First-principles data

SrAgSCl in R3̄m, #166 by HSE06 => computed lowest direct bandgap 2.82 eV, computed band gap with SOC 2.79 eV
zinc-blende Ge₀.₅Si₀.₅ by HSE06+D3 => computed lowest direct bandgap 2.86 eV, computed band gap with SOC 0.99 eV, volumetric mass density 4.03 g/cm3, energy relative to the most stable decomposition products 16 meV atom⁻¹ [lab value: Ge0.5Si0.5 (alloy, amorphous): optical gap 1.43 eV (film, hydrogenated a-Si,Ge:H, about 50 at.% Ge, magnetron sputtered, Tauc plot)]
CsNpBS₄ in P2₁/m, #11 by HSE06 => computed lowest direct bandgap 1.63 eV
Er3GaS6 in Cmc21 by HSE06 (remark: 4f levels left out) => computed lowest direct bandgap 3.10 eV, computed band gap with SOC 3.07 eV [lab value: band gap 3.08 eV (powder, optical absorption edge)]
RbCd(CO3)F in P-6m2 by HSE06 => computed lowest direct bandgap 3.58 eV, computed band gap with SOC 3.58 eV [lab value: optical gap 5.05 eV (powder, diffuse reflectance)]
Cs4KLiFe2F12 in R-3m by r2SCAN+U => computed lowest direct bandgap 4.02 eV
K₂CdPdO₄ in P2/m, #10 by r2SCAN => computed lowest direct bandgap 0.86 eV
C₁₄H₁₁Cl₂N in P2₁, #4 by HSE06 => computed lowest direct bandgap 3.06 eV, computed band gap with SOC 3.06 eV
bismuth antimonate in Pnna, #52 by HSE06 => computed lowest direct bandgap 4.25 eV, computed band gap with SOC 3.95 eV
PtSiS in Pbca by HSE06 => computed lowest direct bandgap 2.06 eV
BaMg₂As₂ in Fddd, #70 by HSE06 => computed lowest direct bandgap 1.44 eV, computed band gap with SOC 1.39 eV
FrOH·H₂O in Cmc2₁, #36 by r2SCAN => computed lowest direct bandgap 4.50 eV, computed band gap with SOC 4.49 eV, computed lowest direct energy gap with spin–orbit effects 4.49 eV
Rb₃Ce₃ZrS₈ in R3̄m, #166 by HSE06 => computed lowest direct bandgap 2.52 eV
C₄H₆LiN₃O₆ in P1̄, #2 by HSE06 => computed lowest direct bandgap 5.14 eV, computed band gap with SOC 5.02 eV
Sr4Ca4Mn7TiO24 in Cm by HSE06 => computed lowest direct bandgap 2.07 eV
FrK₂As in Fm3̄m, #225 by HSE06 => computed lowest direct bandgap 1.29 eV, computed band gap with SOC 1.17 eV, computed lowest direct energy gap with spin–orbit effects 1.17 eV
Na₂PbTcCl₈ in P2/m, #10 by HSE06 => computed lowest direct bandgap 1.89 eV
RbGdCl₄ in P1̄, #2 by HSE06 => computed lowest direct bandgap 5.86 eV
foordite tin niobate, r2SCAN-optimized structure by G0W0@PBE => computed lowest direct bandgap 3.19 eV
MgZnTe2 in Pmn21 by HSE06 => computed lowest direct bandgap 2.70 eV, computed band gap with SOC 2.42 eV, computed lowest direct energy gap with spin–orbit effects 2.42 eV
Ca₄GeN₄ in P2₁/c, #14 by HSE06 => computed lowest direct bandgap 2.46 eV
C₁₁H₁₄O₄ in P2₁, #4 by HSE06 => computed lowest direct bandgap 5.40 eV, computed band gap with SOC 5.36 eV
alpha-aluminum(III) oxide in R3̄c, #167, r2SCAN-optimized structure by an optimally tuned hybrid => computed lowest direct bandgap 9.85 eV [lab value: band gap 8.8 eV (α, direct)]
Ra₂AgScO₄ in P4/mmm, #123 by HSE06 => computed lowest direct bandgap 3.44 eV, computed band gap with SOC 3.15 eV, computed lowest direct energy gap with spin–orbit effects 3.44 eV